| compound | space group | case | functional | remark | result | measured |
|---|---|---|---|---|---|---|
| thorium thallium carbide Th₃TlC | Pm3̄m | - | DFT-r2SCAN | - | energy of formation -0.3 eV per atom | - |
| cubic magnesium stannide | - | - | DFT-PBE | - | lowest optical phonon at the zone centre (negative if imaginary) 184.0 cm⁻¹ | - |
| UAsSe | P4/nmm | - | DFT-r2SCAN | the magnetic order is undecided | largest atomic moment 2.42 μB; magnetisation 0.45 T; size of the spin polarisation at Fermi level 77 %; lead of parallel spins over the best other order 1 meV per magnetic atom | ordered moment 1.5 μB (ZrSiS type, for U), saturation moment per atom 0.43 μB (4.2 K, spontaneous moment from easy-axis magnetisation) |
| LaTe (lanthanum monotelluride) | P6₃/mmc | - | DFT-PBEsol | doubtful | mean Fermi velocity 3.750 10⁵ m/s | - |
| CrB-type scandium monosilicide | - | - | DFT (LDA) | - | density of states within about 0.2 eV of the Fermi level 0.531 states/eV per atom; mean Fermi velocity 4.204 10⁵ m/s | - |
| titanium tantalum nitride TiTaN | P3m1 | - | PET-OMat-S (machine-learned potential) | without LO-TO splitting | top optical phonon 546 cm⁻¹ | - |
| Cs₄As₂O₇ | Cm | - | DFT-PBE | - | net moment 0.0 μB per atom | - |
| aluminum molybdenum nitride Al₅MoN₄ | P3m1 | - | DFT-r2SCAN | - | bulk modulus 183 GPa | - |
| KInF₄ (potassium tetrafluoroindate) | Cmcm | - | DFT-r2SCAN | - | volume 18 Å³ per atom | - |
| sodium nickel aluminum oxide NaNi₂AlO₄ | Cmmm | - | r2SCAN+U | - | largest atomic moment 1.66 μB; magnetisation 0.00 T; lead of parallel spins over the best other order -105.8 meV per magnetic atom | - |
| Li₄Zn₄As₃P | P4̄3m | - | DFT-PBEsol | doubtful | mean electronic relative permittivity 11.79; long-wavelength refractive index (mean over directions) 3.433 | - |
| HfCrN2 | P-6m2 | - | PET-OMat-S (machine-learned potential) | - | lowest optical phonon at the zone centre (negative if imaginary) 185.8 cm⁻¹ | - |
| tantalum nickel hydride Ta₂NiH | I4/mcm | - | DFT-r2SCAN | - | energy of formation -0.3 eV per atom | - |
| silver iron chloride Ag₃FeCl₆ | P3̄1m | - | r2SCAN+rVV10 | - | density 4.65 g/cm³; cohesive energy 3.04 eV/atom | - |
| Zr-Ta-Al compound ZrTaAl₂ | P4/mmm | - | DFT (LDA) | doubtful | mean Fermi velocity 5.050 10⁵ m/s | - |
| beryllium zinc sulfide BeZnS₂ | P4̄m2 | uniaxial strain ε = +1% along [100] | DFT-r2SCAN | - | hole mass (harmonic mean over directions) 0.462 m_e; energy relative to the unstrained cell 0.638 meV/atom; uniaxial stress, positive in tension 1.255 GPa | - |
| BeB₂O₄ | I4̄ | - | DFT-r2SCAN | - | density 3.25 g/cm³; cohesive energy 6.58 eV/atom | - |
| CsCr₂OF₅ | I4₁md | - | DFT-PBE | - | calculated least direct gap 1.23 eV | - |
| WSSe | R3m | 2D slab, 4 ML | PBE+D3(BJ) | - | cleavage energy 0.7 J/m² | - |
| Al₂BP₃ | P3m1 | - | DFT (LDA) | - | calculated smallest direct gap 1.222 eV | - |
| Sb2O2Te | Fmm2 | - | DFT-r2SCAN | - | density 5.85 g/cm³; cohesive energy 3.48 eV/atom | - |
| Mg3FeH6 | P63/mmc | - | DFT-r2SCAN | - | density 2.41 g/cm³; energy above competing phases 99 meV/atom; cohesive energy 2.57 eV/atom | - |
| zirconium hafnium nitride ZrHf₃N₄ | Pm3̄m | - | PW91 | without LO-TO splitting | top optical phonon 512 cm⁻¹ | - |
| lithium cadmium oxide Li₂CdO₂ | P4̄m2 | - | DFT-HSE06 | - | calculated least direct gap 3.06 eV | - |